Simulation summary

r2SCAN run on NdRh2B2C (101) (space group I4/mmm), outermost layer Rh, subsurface B and, on the other side, outermost layer Nd, subsurface Rh finished: mean surface energy = 2.21 J/m², mean tensile surface stress averaged over directions = 1.5 N/m
r2SCAN run on Ag3(PO4)2 (space group P1) finished: mean Bader charge (Ag) = 1.07 e, mean Bader charge (P) = 3.83 e, mean Bader charge (O) = -1.36 e
r2SCAN run on TiFe2B4 (space group Immm) finished: reflectance (450 nm) = 46 %, reflectance (550 nm) = 54 %, reflectance (633 nm) = 53 %, reflectance (650 nm) = 53 %
r²SCAN+U run on AgMoF6 (silver molybdenum fluoride) (space group P-1) finished: effective density of valence states at 300 K = 9.3e+19 per cm³, distance to the next valence band of its spin = 0.60 eV, distance to the valence top of the other spin = 0.49 eV
HSE06 run on HfNbO3N (space group P21) finished: volume = 11.1 Å³ per atom
r²SCAN+rVV10 run on C12H24Br2CaN6O7 (space group C2) finished: electron density of states mass = 2.3 m_e, effective density of conduction states at 300 K = 8.9e+19 per cm³, distance to the next conduction band = 0.02 eV, hole mass = 4.2 m_e, hole density of states mass = 9.5 m_e, effective density of valence states at 300 K = 7.4e+20 per cm³
r²SCAN+D3(BJ) run on ZrSSe (space group P3m1) finished: calculated band gap = 0.92 eV [measured: ZrSSe (alloy, P-3m1): band gap = 1.32 eV (optical absorption)]
sX-LDA run on zinc-blende cadmium telluride, shear strain of +1.5% between the [110] and [001] directions finished: calculated band gap = 1.14 eV [measured: unstrained CdTe (cubic, F-43m): band gap = 1.44 eV (direct)]
r2SCAN run on GdNiSn (space group Pnma), 119Sn Mössbauer spectrum finished: isomer shift against CaSnO3 or SnO2 (Sn) = 1.68 mm/s
r2SCAN run on Nb-Ru-Pd compound Nb6RuPd (space group Pm-3) finished: calculated band gap = 0.00 eV
r2SCAN run on GdRe4Si2 (gadolinium rhenium silicide) (space group Pnnm) finished: percent change of axes for 1 percent of volume (a) = 0.33, percent change of axes for 1 percent of volume (b) = 0.36, percent change of axes for 1 percent of volume (c) = 0.31
r²SCAN+rVV10 with HSE06 band edges run on Li2O(111) with a Zr(0001) overlayer (remark: this method failed a lab check: a barrier's change between two metals on one substrate) finished: electron barrier = 2.35 eV, hole barrier = 4.32 eV
r²SCANh run on Ba3In4Bi4 (space group C2/m) finished: net magnetic moment = 0.00 μB per atom
GW (G₀W₀@r²SCAN) run on Ba2SrZr2PbO9 (space group P-3m1) finished: calculated band gap = 4.55 eV
r2SCAN run on CaLaRh2In4 (space group Amm2) (remark: metallic, and in good metals electrons carry most of the heat) finished: bulk over shear modulus = 2.66, longitudinal sound speed = 3.89 km/s, transverse sound speed = 1.95 km/s, mean sound speed = 2.18 km/s, Debye temperature = 230 K, minimum lattice thermal conductivity = 0.54 W/(m K)
r²SCAN with HSE06 band edges run on layered perovskite Ca3Ti2O7, Al_Ti, at the allowed chemical potentials that minimize its formation energy finished: formation energy with Fermi level at valence band top (charge +3) = 0.64 eV, formation energy with Fermi level at valence band top (charge -1) = 2.06 eV